GGA-PBEsol predicts that TiSi$_2$C$_3$ (I-4m2, No. 119) has a lattice constant a of 3.143 Å, a c of 13.58 Å, a mass density of 3.467 g/cm³, an average nearest-neighbour interatomic distance of 1.914 Å, a smallest first-neighbour distance of carbon of 1.890 Å and a longest C–neighbour distance in the first coordination sphere of 2.012 Å.
HSE06 hybrid DFT predicts that BaYb2NiO5 (Immm) has an atomic volume of 13 Å³/atom. In experiments on it, the volume is 13.11 Å³/atom (diffraction).
PET-OMAD-S+D3(BJ) (machine-learned potential) predicts that a 2D slab of In$_2$Ga$_4$Se$_3$S$_3$ (Cm, No. 8) (1L) has a cleavage energy E$_{cl}$ of 0.5 J/m².
GGA-PBE predicts that the (001) surface of Ru (Fm-3m) (13.1 Å film) (remark: doubtful: it includes the strain energy of another functional's geometry) has a surface energy γ of 3.1 J/m².
GLLB-SC predicts that a sheet of Sn2Ge2Se5S3 (+2.4% biaxial strain in its plane) has a calculated band gap of 1.1 eV.
HSEsol gives PbSc$_2$S$_4$ (Pnma, No. 62) a calculated E$_g$^dir of 2.45 eV, a calculated band gap with SOC of 2.10 eV, a mass density of 4.81 g/cm³ and a formation energy with respect to competing phases of -9 meV atom⁻¹. In the lab, PbSc2S4 (orthorhombic) shows a density of 4.711 g/cm³ (X-ray density).
GGA-PBEsol gives B2 LuIr a C$_{11}$ of 156.6 GPa, a C$_{12}$ of 166.8 GPa and a C$_{44}$ of 79.24 GPa.
PET-OMAD-S (machine-learned potential) gives L12 TiIr$_3$ a v$_L$ (polycrystal) of 5.404 km s⁻¹, an isotropic aggregate V$_S$ of 3.145 km s⁻¹ and a Debye temperature from elastic wave velocities of 430.4 K.
r2SCAN meta-GGA predicts that hexagonal Li$_2$O$_2$ has a magnetization M of 0.0 μ_B/atom.
GGA-PBE predicts that VMoC (I-4m2, No. 119) has a density of states N(E) averaged over approximately E$_F$ ± 0.2 eV of 0.716 states/eV per atom.
GGA-PBEsol predicts that AlBP$_2$ (R3m, No. 160) (-1% strain applied along the [11-20] axis) has a mean ε$_{trans}$ of 0.182 %.
r2SCAN+rVV10 predicts that TiGa2 (I41/amd) has a mass density of 6.81 g/cm³, a formation energy with respect to competing phases of -25 meV atom⁻¹, a cohesive energy E$_c$ of 4.17 eV atom⁻¹ and an electronic density of states at the Fermi level N(E$_F$) of 0.30 per eV per atom.
PET-OMAD-S (machine-learned potential) gives HfTaB4 (Pmmm) an atomic volume of 9 Å³/atom.
MACE-MPA-0 (machine-learned potential) predicts that OsO2 (P42/mnm) (remark: without LO-TO splitting) has a highest optical phonon frequency at Γ of 610 cm⁻¹. When it is measured, the highest zone-centre phonon is 725 cm⁻¹ (single crystal, 295 K, Raman).
SevenNet-0 (machine-learned potential) predicts that F$_\text{O}$ (site 1 of 3) in ordered Ge$_{0.25}$Si$_{0.75}$O$_2$ (C2/m, No. 12) (1/24 substitution) has a ΔE$_{sub}$ of 0.8 eV.
r2SCAN meta-GGA gives the (100) surface of CeNi2SiGe (I4mm) (6.1 Å film) (remark: doubtful) a density of states N(E) averaged over approximately E$_F$ ± 0.2 eV of 1.554 states/eV per atom.